Simulation summary

Calculations on MgB9N in R-3m with r2SCAN shifted to the HSE06 gap yield a static refractive index n(0) of 2.63, an ion-clamped dielectric constant of 6.92, a refractive index at 589 nm of 2.75, a double refraction at long wavelengths of 0.083, a 589 nm birefringence of 0.107 and an E_onset (direct absorption, α = 1/μm) of 3.04 eV.
With r2SCAN shifted to the HSE06 gap, we obtain for YAcWO6 in P312 a static refractive index n(0) of 2.02, an ion-clamped dielectric constant of 4.08, a refractive index at 589 nm of 2.07, a double refraction at long wavelengths of 0.056, a 589 nm birefringence of 0.060 and an Abbe coefficient of 28.
With r2SCAN+rVV10 shifted to the HSE06 gap, we obtain for C10H10Br4Cl2N2O2U in P-1 a static refractive index n(0) of 1.79, an ion-clamped dielectric constant of 3.19, a refractive index at 589 nm of 1.83, a double refraction at long wavelengths of 0.254, a 589 nm birefringence of 0.281 and an Abbe coefficient of 23.
With r2SCAN shifted to the HSE06 gap, we obtain for RbClO3 in R3m a static refractive index n(0) of 1.61, an ion-clamped dielectric constant of 2.60, a refractive index at 589 nm of 1.63, a double refraction at long wavelengths of 0.161, a 589 nm birefringence of 0.170 and an Abbe coefficient of 58. Experimentally, it has a refractive index of 1.484 (powder, at 589 nm, along c, grain immersion in white light).
With r2SCAN+U+rVV10 shifted to the HSE06 gap, we obtain for Cs2NaCrCl6 in Fm-3m a static refractive index n(0) of 1.77, an ion-clamped dielectric constant of 3.13, a refractive index at 589 nm of 1.81, an Abbe coefficient of 29, an E_onset (direct absorption, α = 1/μm) of 4.14 eV and a calculated blueshift of the absorption onset from the bandgap of 0.31 eV.
With r2SCAN+rVV10 shifted to the HSE06 gap, we obtain for In2S5 in Cc a static refractive index n(0) of 2.59, an ion-clamped dielectric constant of 6.70, a refractive index at 589 nm of 2.86, a double refraction at long wavelengths of 0.205, a 589 nm birefringence of 0.288 and an E_onset (direct absorption, α = 1/μm) of 2.04 eV.
Calculations on Tm2S3 in Pnma with r2SCAN shifted to the HSE06 gap yield a static refractive index n(0) of 2.66, an ion-clamped dielectric constant of 7.05, a refractive index at 589 nm of 2.93, a double refraction at long wavelengths of 0.067, a 589 nm birefringence of 0.128 and an E_onset (direct absorption, α = 1/μm) of 2.10 eV.
With r2SCAN shifted to the HSE06 gap, we obtain for CeAc2UO8 in P2/m a static refractive index n(0) of 2.24, an ion-clamped dielectric constant of 5.00, a refractive index at 589 nm of 2.33, a double refraction at long wavelengths of 0.212, a 589 nm birefringence of 0.226 and an Abbe coefficient of 15.
With r2SCAN+rVV10 shifted to the HSE06 gap, we obtain for C9H9N5O3 in Cc a static refractive index n(0) of 1.74, an ion-clamped dielectric constant of 3.02, a refractive index at 589 nm of 1.79, a double refraction at long wavelengths of 0.274, a 589 nm birefringence of 0.320 and an Abbe coefficient of 20.
With r2SCAN shifted to the HSE06 gap, we obtain for LiAgGeF6 in P-31c a static refractive index n(0) of 1.46, an ion-clamped dielectric constant of 2.14, a refractive index at 589 nm of 1.47, a double refraction at long wavelengths of 0.002, a 589 nm birefringence of 0.002 and an Abbe coefficient of 75.
With r2SCAN+U+rVV10 shifted to the HSE06 gap, we obtain for CrSn2F6 in P-1 a static refractive index n(0) of 1.80, an ion-clamped dielectric constant of 3.22, a refractive index at 589 nm of 1.84, a double refraction at long wavelengths of 0.125, a 589 nm birefringence of 0.157 and an Abbe coefficient of 23.
With r2SCAN shifted to the HSE06 gap, we obtain for SrCCl in C2/m a static refractive index n(0) of 1.76, an ion-clamped dielectric constant of 3.11, a refractive index at 589 nm of 1.79, a double refraction at long wavelengths of 0.126, a 589 nm birefringence of 0.140 and an Abbe coefficient of 37.
Calculations on Ca6Sb3As in P21/c with r2SCAN+rVV10 shifted to the HSE06 gap yield a static refractive index n(0) of 2.85, an ion-clamped dielectric constant of 8.15, a refractive index at 589 nm of 3.97, a double refraction at long wavelengths of 0.063, a 589 nm birefringence of 0.356 and an E_onset (direct absorption, α = 1/μm) of 1.89 eV.
With r2SCAN+rVV10 shifted to the HSE06 gap, we obtain for SmYBr3 in C2/m a static refractive index n(0) of 2.76, an ion-clamped dielectric constant of 7.59, a refractive index at 589 nm of 2.39, a double refraction at long wavelengths of 0.284, a 589 nm birefringence of 0.713 and an E_onset (direct absorption, α = 1/μm) of 1.27 eV.
With r2SCAN+rVV10 shifted to the HSE06 gap, we obtain for La3AgSiTe7 in P6_3 a static refractive index n(0) of 3.09, an ion-clamped dielectric constant of 9.52, a refractive index at 589 nm of 3.73, a double refraction at long wavelengths of 0.064, a 589 nm birefringence of 0.125 and an E_onset (direct absorption, α = 1/μm) of 2.00 eV.
Calculations on PtInF7 in P2_1/c with r2SCAN shifted to the HSE06 gap yield a static refractive index n(0) of 1.70, an ion-clamped dielectric constant of 2.89, a refractive index at 589 nm of 1.73, a double refraction at long wavelengths of 0.008, a 589 nm birefringence of 0.007 and an Abbe coefficient of 34.
Calculations on BaSr4Ti5O15 in P4/mmm with r2SCAN shifted to the HSE06 gap yield a static refractive index n(0) of 2.24, an ion-clamped dielectric constant of 5.03, a refractive index at 589 nm of 2.33, a double refraction at long wavelengths of 0.001, a 589 nm birefringence of 0.002 and an Abbe coefficient of 18.
Calculations on Au2F5 in P-1 with r2SCAN shifted to the HSE06 gap yield a static refractive index n(0) of 2.19, an ion-clamped dielectric constant of 4.79, a refractive index at 589 nm of 2.63, a double refraction at long wavelengths of 0.571, a 589 nm birefringence of 0.926 and an E_onset (direct absorption, α = 1/μm) of 1.78 eV.
Calculations on BiAlRuO6 in P4_2nm with r2SCAN shifted to the HSE06 gap yield a static refractive index n(0) of 2.88, an ion-clamped dielectric constant of 8.29, a refractive index at 589 nm of 2.39, a double refraction at long wavelengths of 0.833, a 589 nm birefringence of 0.985 and an E_onset (direct absorption, α = 1/μm) of 1.50 eV.
Calculations on K3Sr2US6 in C2/m with r2SCAN+rVV10 shifted to the HSE06 gap yield a static refractive index n(0) of 2.04, an ion-clamped dielectric constant of 4.16, a refractive index at 589 nm of 2.12, a double refraction at long wavelengths of 0.059, a 589 nm birefringence of 0.073 and an Abbe coefficient of 16.
With r2SCAN+U shifted to the HSE06 gap, we obtain for Cs2UBr6 in Fm-3m a static refractive index n(0) of 1.77, an ion-clamped dielectric constant of 3.14, a refractive index at 589 nm of 1.81, an Abbe coefficient of 27, an E_onset (direct absorption, α = 1/μm) of 3.14 eV and a calculated blueshift of the absorption onset from the bandgap of 0.13 eV.
With r2SCAN+rVV10 shifted to the HSE06 gap, we obtain for Rb2PbSnBr6 in P2_1/c a static refractive index n(0) of 2.11, an ion-clamped dielectric constant of 4.45, a refractive index at 589 nm of 2.32, a double refraction at long wavelengths of 0.041, a 589 nm birefringence of 0.030 and an E_onset (direct absorption, α = 1/μm) of 2.34 eV.
Calculations on CaZnP in C2/m with r2SCAN shifted to the HSE06 gap yield a static refractive index n(0) of 3.19, an ion-clamped dielectric constant of 10.2, a refractive index at 589 nm of 4.03, a double refraction at long wavelengths of 0.182, a 589 nm birefringence of 0.306 and an E_onset (direct absorption, α = 1/μm) of 1.53 eV.
Calculations on CsK3Sb2O5 in Cm with r2SCAN shifted to the HSE06 gap yield a static refractive index n(0) of 1.78, an ion-clamped dielectric constant of 3.17, a refractive index at 589 nm of 1.83, a double refraction at long wavelengths of 0.070, a 589 nm birefringence of 0.083 and an Abbe coefficient of 20.